Simulation summary

Compound & Symmetry & System & Theory & Remark & Result & observed \\
\hline
LuAu$_{2}$ & I4/mmm & - & r2SCAN & - & density of states at the Fermi level 0.31 per eV per atom & - \\
Nb$_{6}$RhAl & Pm-3 & - & r2SCAN & - & ⟨q$_{Bader}$⟩(Nb) 0.33 e; ⟨q$_{Bader}$⟩(Rh) -1.76 e; ⟨q$_{Bader}$⟩(Al) -0.21 e & - \\
Zr$_{5}$Ga$_{6}$ & Cmmm & - & r2SCAN & - & C$_{11}$ 223 GPa; C$_{12}$ 51.7 GPa; C$_{13}$ 102 GPa; C$_{22}$ 272 GPa; C$_{23}$ 68.1 GPa; C$_{33}$ 158 GPa & - \\
Zn$_{3}$In$_{2}$S$_{6}$ & P3m1 & - & HSE06+D3 & - & lattice parameter a 3.847 Å; lattice parameter c 17.911 Å & a = 3.87, c = 18.9 Å (diffraction) \\
Tl$_{2}$CeSnTe$_{4}$ & P2/m & - & r2SCAN+rVV10 & - & magnitude of the Ce spin magnetic moment with spin-orbit coupling 0.80 μ_B & - \\
HfTaGa$_{6}$ & P4/mmm & - & r2SCAN & - & imaginary part of the dielectric constant due to interband transitions at 3 eV 34; imaginary part of the dielectric constant due to interband transitions at 5 eV 14 & - \\
C$_{4}$H$_{14}$Cl$_{2}$N$_{2}$OV & C2/c & - & r2SCAN+rVV10 & - & magnetic moment on the vanadium atom 0.67 μ_B; magnetic moment on the oxygen atom -0.10 μ_B & - \\
HfSi(001) on BaCu$_{2}$O$_{2}$(112) & - & - & r2SCAN+rVV10 & this method failed a lab check: work of separation & interface separation energy 2.51 J m⁻² & - \\
Sc$_{2}$MgZr & P4/mmm & - & r2SCAN & - & calculated E$_{g}$ 0.00 eV & - \\
α-LaS2 & P21/c & holes & r2SCAN+SOC & The undoped crystal's own electrons and holes change the coefficient by 10 μV/K or more up to 10¹⁸ per cm³ at 900 K, and the second set's often at heavier doping and lower temperature too. Those values hang on the gap, and on giving electrons and holes the same relaxation time. r2SCAN usually makes a gap too narrow. HSE06 gives these bands a gap of 1.33 eV & peak relaxation-time-normalized power factor at room temperature 20 ×10¹⁰ W/(m K² s); peak relaxation-time-normalized power factor at 600 K 39 ×10¹⁰ W/(m K² s); peak relaxation-time-normalized power factor at 900 K 53 ×10¹⁰ W/(m K² s) & - \\
B1 RbCl & - & - & B3LYP & - & TO phonon frequency at Γ 102 cm⁻¹ & zone-centre TO phonon 118 cm⁻¹ (single crystal, far-infrared absorption) \\
Cs$_{2}$LiAlSb$_{2}$ & Ibam & - & HSE06 & - & calculated minimum direct band gap 1.68 eV; calculated band-gap energy (incl. SOC) 1.40 eV; calculated smallest same-k valence-to-conduction gap with SOC 1.48 eV & - \\
Pb2AlNbO6 & Fm-3m & - & PBEsol & - & stiffness matrix element C44 107.5 GPa; Poisson's ratio (Hill) 0.281; longitudinal sound speed in the polycrystalline material 5.970 km s⁻¹; aggregate shear-wave velocity V$_{S}$ 3.297 km s⁻¹; Θ$_{D}$ (elastic) 478.1 K & - \\
Ca2FeOsO6 & P21/m & - & r2SCAN+U & - & largest local moment 3.89 μ_B; magnetisation μ$_{0M}$ 0.00 T; energy by which FM order is favored over the best competing order -169 meV per magnetic atom & - \\
Na$_{2}$Y$_{2}$HfS$_{6}$ & C2/m & - & r2SCAN & - & effective mass of electrons 0.69 m_e & - \\
SrZrO$_{3}$ & C2/c & - & DD-r2SCANH with spin-orbit coupling & - & bandgap difference (lowest direct − fundamental, DD-r2SCANH) 0.00 eV & - \\
L21 Ni$_{2}$MnGa(111) surface & - & Mn-terminated, with Ni beneath and, on the other side, Ni-terminated, with Ga beneath & r2SCAN & - & average surface formation energy 1.93 J m⁻²; directionally averaged mean tensile surface stress f 2.3 N/m & - \\
CsLiRu$_{2}$O$_{8}$ & C2/m & - & r2SCAN & - & Curie temp. 76 K; T$_{ord}$ (mean field) 130 K; Curie–Weiss temperature 130 K; bandwidth of spin-wave excitations 108 meV & - \\
KCuZrS3 & Cmcm & Ho on Cu's site & r2SCAN with HSE06 band edges & further charges may be stable & number of unpaired electrons outside 4f shells in charge state +2 0.00; number of unpaired electrons outside 4f shells in charge state +1 1 & - \\
PtPaSe & P4/nmm & - & r2SCAN+rVV10 & the magnetic order is undecided & net spin moment 0.25 Bohr magnetons per atom & - \\
CsK$_{2}$ZrCl$_{8}$ & P2/m & - & r2SCAN+rVV10 & - & barycentre of the filled part of the Cl 3p band referenced to the valence band edge E$_{v}$ -2.31 eV & - \\
Sc3PdGa2AlGe2 & Amm2 & - & r2SCAN & - & imaginary part of the dielectric constant due to interband transitions at 3 eV 17; imaginary part of the dielectric constant due to interband transitions at 5 eV 9.8 & - \\
NaCa2Br5 & Cmcm & - & r2SCAN+rVV10 & - & shortest Ca–Br bond length 2.80 Å; shortest Na–Br bond length 2.87 Å & - \\
CaTeO$_{4}$ & Pbcn & - & r2SCAN & - & r2SCAN band gap without spin-orbit coupling 3.22 eV & - \\
NbV$_{2}$Al & P4/mmm & - & r2SCAN & - & plasma frequency 2.75 eV; root-mean-square Fermi velocity 4.36 ×10⁵ m/s; resistivity–mean free path product (ρλ) 29.1 ×10⁻¹⁶ Ω m²; lowest plasma frequency ω$_{p}$ 2.56 eV; maximum plasma frequency 3.10 eV; product of resistivity and electron mean free path along the most favourable axis 23.0 ×10⁻¹⁶ Ω m² & - \\
LiGaCl4 & P21/c & - & r2SCAN & - & C$_{11}$ 31.7 GPa; C$_{12}$ 5.5 GPa; C$_{13}$ 7.7 GPa; C$_{22}$ 11.7 GPa; C$_{23}$ 4.8 GPa; C$_{33}$ 20.3 GPa & - \\
InGa$_{3}$Se$_{4}$ & P2/m & isolated sheet, 1 ML & HSE06+D3 & - & cleavage energy E$_{cl}$ 0.19 J m⁻² & - \\
amorphous silicon magnesium oxynitride (Si$_{0.93}$Mg$_{0.07}$O$_{1.501}$N$_{0.286}$) & - & - & r2SCAN & a learned potential made the glass & energy of formation per atom -2.547 eV per atom & - \\
ZnBeTe$_{2}$ & Pmn2$_{1}$ & holmium at the zinc position, growth conditions giving the lowest defect formation energy & r2SCAN+rVV10 with HSE06 band edges & further charges may be stable & defect formation energy at the valence band maximum (q = +1) 1.15 eV; defect formation energy at the valence band maximum (q = -1) 5.05 eV; defect formation energy at the valence band maximum (q = -2) 7.51 eV; defect formation energy at the valence band maximum (q = -3) 10.67 eV & - \\
Sr$_{2}$H$_{2}$BrI & P4mm & neutral interstitial bromine, 24-atom simulation cell & mTASK & - & total spin magnetic moment of the cell 1 μ_B; largest local magnetic moment (spin contribution) 0.088 μ_B & - \\
AuTi$_{4}$N$_{2}$S & P-6m2 & - & r2SCAN & - & partial DOS of Au 5d states at E$_{F}$ per eV and Au atom 0.23; partial DOS of Ti 3d states at E$_{F}$ per eV and Ti atom 1.16; partial DOS of N 2p states at E$_{F}$ per eV and N atom 0.096; partial DOS of S 3p states at E$_{F}$ per eV and S atom 0.084 & - \\
Sc$_{3}$PdGa$_{5}$ & P-62m & - & r2SCAN & - & imaginary part of the dielectric constant due to interband transitions at 3 eV 17; imaginary part of the dielectric constant due to interband transitions at 5 eV 10 & - \\